r2SCAN meta-GGA run on rhombohedral GaIn6Mg12 (space group R-3, no. 148) finished: volume = 22.9 Å³ per atom
r2SCAN meta-GGA run on hexagonal Ag8Ba3 (space group P-6m2, no. 187) finished: volume = 28.0 Å³ per atom
r2SCAN meta-GGA run on triclinic Ag2BiS3 (space group P-1, no. 2) finished: volume = 21.3 Å³ per atom
r2SCAN meta-GGA run on rhombohedral BGa3P4 (space group R3m, no. 160) finished: volume = 18.1 Å³ per atom
MACE-MPA-0+D3(BJ) (machine-learned potential) run on trigonal Hf2Se6Sn (space group P-31m, no. 162) (remark: doubtful: it relaxed to a cell whose proportions differ from the given one's by over 8%) finished: volume = 25.0 Å³ per atom
r2SCAN meta-GGA run on cubic In2Rh (space group Fm-3m, no. 225) finished: volume = 21.0 Å³ per atom
HSE06 hybrid DFT run on rhombohedral ordered MgAl1.5Ga0.5O4 (space group R-3m, no. 166) finished: volume = 9.7 Å³ per atom
r2SCAN+rVV10 run on tetragonal AgBrClCs (space group P4/nmm, no. 129) finished: volume = 33.1 Å³ per atom
r2SCAN+rVV10 run on monoclinic Br5CePu (space group P21/m, no. 11) finished: volume = 31.5 Å³ per atom
WC run on Na2TiWN4 (space group I-4) finished: volume = 14.8 Å³ per atom
r2SCAN meta-GGA run on ZnPtF6 (space group R-3) finished: volume = 12.3 Å³ per atom [lab value: volume = 12.37 Å³/atom (diffraction)]
r2SCAN meta-GGA run on MgFe4Pt5 (space group P4/mmm) finished: volume = 14.2 Å³ per atom
r2SCAN meta-GGA run on Zr2Be2Tl (space group Cmmm) finished: volume = 17.0 Å³ per atom
CHGNet 0.3.0 (machine-learned potential) run on orthorhombic ordered InGaSn0.5Ge0.5Se3 (space group Amm2, no. 38), under biaxial strain of +2.25% in the (001) plane finished: volume = 25.8 Å³ per atom
HSE06 hybrid DFT run on tetragonal CrMn8Ti6V (space group I4/mmm, no. 139) finished: volume = 12.4 Å³ per atom
r2SCAN+U run on CoMnSc2O6 (space group P21/c) finished: volume = 10.0 Å³ per atom
r2SCAN meta-GGA run on triclinic Al2O3 (space group P-1, no. 2) finished: volume = 8.8 Å³ per atom [lab value: Al2O3 (R-3c): volume = 8.47 Å³/atom (diffraction)]
HSE06 hybrid DFT run on orthorhombic AlFe2Zr2 (space group Immm, no. 71), under uniaxial strain of -1.5% in the [100] direction finished: volume = 15.9 Å³ per atom
HSE06 hybrid DFT run on trigonal Ca2HP (space group P-3m1, no. 164) finished: volume = 24.2 Å³ per atom
r2SCAN meta-GGA run on tetragonal Li3S4U (space group I4/mmm, no. 139) finished: volume = 18.7 Å³ per atom
r2SCAN meta-GGA run on monoclinic GeNbPd4 (space group C2/c, no. 15) finished: volume = 15.2 Å³ per atom
r2SCAN+rVV10 run on tetragonal PtS (space group P42/m, no. 84), under uniaxial strain of -4.5% in the [110] direction finished: volume = 16.8 Å³ per atom [lab value: unstrained PtS (P42/mmc): volume = 18.36 Å³/atom (diffraction)]
r2SCAN meta-GGA run on tetragonal CuGe2LaMg (space group I-4m2, no. 119) finished: volume = 20.0 Å³ per atom
r2SCAN meta-GGA run on monoclinic ordered Ga1.5Al0.5NAs (space group Cm, no. 8) finished: volume = 16.2 Å³ per atom